DFT results

Cu11O26As6 (space group P-1, triclinic) / r2SCAN+U / heat of formation -1.12 eV/atom
Hf3Cu2Au (space group P4mm) / r²SCAN (remark: metallic, and in good metals electrons carry most of the heat) / ratio of bulk modulus to shear modulus 2.64 / v_l 3.95 km s⁻¹ / speed of sound (transverse waves) 1.98 km s⁻¹ / mean sound speed 2.22 km s⁻¹ / Debye temperature 254 K / minimal lattice thermal conductivity (k_min) 0.65 W m⁻¹ K⁻¹
NiAgIn2 (space group Imm2), (010) surface, 4.3 Å film / PBEsol (remark: doubtful: the cells may differ in a second way, such as a distortion that only some of them made, so their differences needn't come from the stated change) / specific surface energy 0.98 J/m^2
Al3Hf5 (space group P63/mcm, hexagonal) / r²SCAN / d ln μ/d ln V of the magnetic moment μ -0.25 / bulk modulus of elasticity 117 GPa
La2AgSn (space group Fm-3m) / r²SCAN / ⟨V_Bader⟩(La) 25.6 Å³ / ⟨V_Bader⟩(Ag) 29.4 Å³ / ⟨V_Bader⟩(Sn) 38.0 Å³
T-YTaO4 (space group I41/a) / HSE06 / theoretical direct band gap 6.38 eV; vs measured: YTaO4 (C2/c): optical gap 5.0 eV (single crystal, absorption edge from Tauc plots of polarized transmittance)
La4AuGa12 (space group Im-3m) / r²SCAN / cell volume per atom 20.9 Å^3/atom
In0.3125Ga0.6875As0.0625Sb0.9375/In0.5Al0.5As0.5625Sb0.4375 on GaSb(001) / HSE06 + spin-orbit coupling / conduction band lineup (In0.5Al0.5As0.5625Sb0.4375 measured from In0.3125Ga0.6875As0.0625Sb0.9375) 0.102 eV / valence band lineup (In0.3125Ga0.6875As0.0625Sb0.9375 measured from In0.5Al0.5As0.5625Sb0.4375) 0.577 eV / theoretical energy gap of In0.3125Ga0.6875As0.0625Sb0.9375 0.311 eV / theoretical energy gap of In0.5Al0.5As0.5625Sb0.4375 0.990 eV
Zn5Ti2Si(100) slab (space group Pbam, orthorhombic), 13.7 Å film / HSE06 / DOS within ~0.2 eV of E_F 0.389 states/eV per atom
RbYHgS3 (space group Cmcm) / r2SCAN+rVV10 / electron effective mass along c 0.30 m_0 / electron mass parallel to the a-axis 0.33 m_0 / m_e*[010] 0.56 m_0
m-VLaO4, temperature: 900, bands: hse06, carriers: electrons, doping: 19 / phonons at Γ and the response to a field (r2SCAN) / relative permittivity ε_r (static, AMSET input) 15.2 / ħω_po 47 meV
Ag3PtSc4 (space group P4/mmm, tetragonal) / r²SCAN (remark: metallic, and in good metals electrons carry most of the heat) / ratio of bulk modulus to shear modulus 2.75 / v_l 4.46 km s⁻¹ / speed of sound (transverse waves) 2.20 km s⁻¹ / mean sound speed 2.47 km s⁻¹ / Debye temperature 274 K / minimal lattice thermal conductivity (k_min) 0.68 W m⁻¹ K⁻¹
Cu3Ba2F10 (space group C2/m, monoclinic) / r²SCAN / μ_0M 0.17 T
V2Ni3O8 (space group Cmce, orthorhombic) / r2SCAN+U (remark: without LO-TO splitting) / maximum zone-center phonon frequency (no LO-TO splitting) 891 cm⁻¹; vs measured: highest zone-centre phonon 885 cm⁻¹ (orthorhombic Kagome-staircase, powder, 300 K, FTIR transmission)
Pt4VS3Se7 (space group P3m1, trigonal) / M06-SX / theoretical band-gap energy 0.00 eV
Ga9Pd2Mg3 (space group Immm, orthorhombic) / r²SCAN / shear modulus 33.9 GPa / Young's modulus (Y) 89.6 GPa / Poisson coefficient 0.32 / D_calc 6.36 g/cm^3 / bulk modulus of elasticity 82.8 GPa / elastic anisotropy index Aᵁ 0.33
D022 Al3Ta, electron carriers / HSE06 + spin-orbit coupling / thermoelectric power (TEP) at 900 K with doping of 1e+18 per cubic centimetre 0 uV/K / thermoelectric power (TEP) at 900 K with doping of 1e+19 per cubic centimetre -1 uV/K / thermoelectric power (TEP) at 900 K with doping of 1e+20 per cubic centimetre -5 uV/K / thermoelectric power (TEP) at 900 K with doping of 1e+21 per cubic centimetre -37 uV/K
SmTaO4 (space group P2/c) / r²SCAN / heat of formation -3.54 eV/atom
CrB2 (space group P63/mmc, hexagonal) / r²SCAN / shear modulus 234.9 GPa / Young's modulus (Y) 550 GPa; vs measured: CrB2 (P6/mmm): shear modulus 175 GPa (single crystal, 300 K, rectangular parallelepiped resonance), Young's modulus 540 GPa
Ca(H2PO4)2·H2O (space group P-1) / HSE06+D3 / heat of formation -1.91 eV/atom; vs measured: formation enthalpy -3409.7 kJ/mol for Ca(H2PO4)2(H2O) (single crystal, 298 K)
Cd3Pb3S4Se2 (space group Cm, monoclinic), indium at the cadmium position (next to 4 S), 1 in 9 / vdW-DF-cx (remark: doubtful) / theoretical widest DOS gap near the Fermi level E_F 0.553 eV
InCo6Fe5 (space group Immm, orthorhombic), -1.6% biaxial strain in the (001) plane / PBEsol / cell volume per atom 11.4 Å^3/atom
Pr5Sn3 (space group I4/mcm) / r²SCAN / ρ × λ (worst axis) 58.4 ×10⁻¹⁶ Ω m² / spin polarization of the current 10 %
PtFeSc4 (space group C2/c, monoclinic) / r²SCAN / DOS at E_F with SOC 0.69 per eV per atom / E_coh (SOC) 4.75 eV/atom